r2SCAN run on Gd3NiSi2 [#62] finished: mean interband ε2 from 800 to 2500 nm = 24
vdW-DF3-opt2 run on MgYIr2Ga2 [#164] finished: volume = 17.5 Å³/atom
r²SCAN+rVV10 run on (TiO2)0.953(Ta2O5)0.047 glass (remark: a learned potential made the glass; this method failed its lab check; its conductivities tend to be low) finished: Allen-Feldman thermal conductivity (600 K) = 1.36 W/(m K)
HSE06 run on Au3Ag [#25], P = 3 GPa finished: lowest optical phonon at the zone centre (negative if imaginary) = 49.04 cm⁻¹
r2SCAN run on CuPN2 [I-42d], +2.25% uniaxial strain along [110], other dimensions held finished: mean distance to the nearest neighbour = 1.762 Å, shortest distance from P to its first shell of neighbours = 1.649 Å, longest distance from P to its first shell of neighbours = 1.652 Å
r²SCAN+rVV10 run on (NH4)2C8O4F4 [#12] finished: bulk over shear modulus = 3.22, longitudinal sound speed = 4.79 km/s, transverse sound speed = 2.24 km/s, mean sound speed = 2.52 km/s, Debye temperature = 364 K, minimum lattice thermal conductivity = 1.2 W/(m K)
r²SCAN with HSE06 band edges run on ZnTa2O6 [#60], vacancy on the zinc sublattice (VZn), growth conditions giving the lowest defect formation energy finished: formation energy with Fermi level in mid gap = 1.36 eV
r²SCAN+D3(BJ) run on InAl2Sb3 (010) surface [#9], 13.3 Å thick finished: surface electron affinity = 3.95 eV
r²SCAN+rVV10 run on K4Ru2OCl10 [#139] finished: gap slope with pressure = -49.4 meV/GPa, computed gap slope with log volume = 1.03 eV, computed least direct gap slope with log volume = 0.98 eV, hydrostatic bulk modulus = 20.8 GPa
r²SCAN+SOC run on BeAlB [#216] (remark: The undoped crystal's own electrons and holes change the coefficient by 10 μV/K or more up to 10²⁰ per cm³ at 300 K, up to 10²⁰ at 600 K and up to 10²⁰ at 900 K, and the second set's often at heavier doping and lower temperature too. Those values hang on the gap, and on giving electrons and holes the same relaxation time. r2SCAN can close a real gap. HSE06 gives these bands a gap of 0.24 eV) finished: undoped Seebeck coefficient with scattering by density of states (300 K) = -55 μV/K, undoped Seebeck coefficient with scattering by density of states (600 K) = -49 μV/K, undoped Seebeck coefficient with scattering by density of states (900 K) = -42 μV/K
r²SCAN+D3(BJ) run on 6R-TaSe2, P = 1.5 GPa finished: computed band gap = 0.00 eV; vs lab value: TaSe2 (P63/mmc) at ambient pressure: band gap 0 eV (a metal, no gap)
r²SCAN+rVV10 shifted to the HSE06 gap run on CsHfCl14 [P1] finished: refractive index at long wavelengths = 1.95, electronic permittivity = 3.81, refractive index at 589 nm = 2.27, birefringence at long wavelengths = 0.594, birefringence at 589 nm = 1.434, onset of direct absorption at 1 per μm = 1.47 eV